Computed values

Crystal  Symmetry  Case  experiment  Functional  Remark  Result
Ca2O2Cl3  C2/m  [100] axis strained uniaxially by -1%  -  DFT (PBEsol)  -  computed band gap 0.00 eV
Zn4AsPN6  Cm  -  -  vdW-DF-cx  -  mean electron mass 0.26 electron masses
Dy2O2Te (dysprosium oxide telluride)  I4/mmm  negative charge carriers (e⁻)  -  r2SCAN with spin–orbit coupling  The undoped crystal's own electrons and holes change the coefficient by 10 μV/K or more up to 10¹⁸ per cm³ at 900 K, and the second set's often at heavier doping and lower temperature too. Those values hang on the gap, and on giving electrons and holes the same relaxation time. r2SCAN usually makes a gap too narrow. In the DFT code and without spin-orbit coupling, HSE06 gives these bands a gap of 1.68 eV  Seebeck coefficient at 900 K (doping 1e+18 per cm³) -699 μV/K; Seebeck coefficient at 900 K (doping 1e+19 per cm³) -524 μV/K; Seebeck coefficient at 900 K (doping 1e+20 per cm³) -325 μV/K; Seebeck coefficient at 900 K (doping 1e+21 per cm³) -126 μV/K
BaVO2(PO4)  P21/c  -  -  r2SCAN shifted to the HSE06 gap  -  onset of direct absorption at 1 per μm 4.21 eV; computed onset above band gap 0.11 eV; onset of direct absorption at 10 per μm 4.50 eV; direct absorption at 589 nm 0.00 per μm; efficiency of an ideal solar cell 0.5 μm thick by direct absorption 0.0 %
Am2TiO3  Immm  -  -  HSE06 hybrid DFT  -  computed band gap 0.00 eV
Cmce Bi2TeO6(010)/I41/a SrZnF4(001)  -  -  -  r2SCAN+rVV10  -  work of separation 1.72 J/m²; shortest distance across 2.03 Å; interface dipole -0.11 eV
MgPtAgIn  F-43m  -  -  r2SCAN meta-GGA  -  electrons per atom (filled shells, Pt 5d) 9.3; band centre from the Fermi level (filled shells, Pt 5d) -3.25 eV; electrons per atom (filled shells, Ag 4d) 9.8; band centre from the Fermi level (filled shells, Ag 4d) -5.61 eV; electrons per atom (filled shells, In 5s) 1.3; band centre from the Fermi level (filled shells, In 5s) -6.56 eV
Er3Cu4Ge4  Immm  -  volume 17.19 Å³/atom (diffraction)  r2SCAN meta-GGA  -  volume 17.0 Å³ per atom
B20 PtGa  -  -  band gap 0 eV (B20, a metal, no gap)  r2SCAN meta-GGA  -  computed band gap 0.00 eV
BaCa2WN4  Pmn21  -  -  r2SCAN meta-GGA  -  largest longitudinal e 0.68 C/m²; largest longitudinal d 17.9 pC/N; largest shear d 27.1 pC/N; size of hydrostatic d 2.7 pC/N; largest longitudinal g 142 mV m/N; largest thickness coupling k2 3.8 %
Cs3LaSb2Te6  C2/m  -  -  r2SCAN+rVV10  -  energy above hull 25 meV/atom; cohesive energy 3.25 eV/atom; density 5.31 g/cm³; formation energy with spin-orbit coupling -0.982 eV/atom
PtNb4S8  P63/mmc  -  -  r2SCAN meta-GGA  metallic, and in good metals electrons carry most of the heat  bulk over shear modulus 1.96; longitudinal sound speed 5.18 km/s; transverse sound speed 2.85 km/s; mean sound speed 3.18 km/s; Debye temperature 360 K; minimum lattice thermal conductivity 0.87 W/(m K)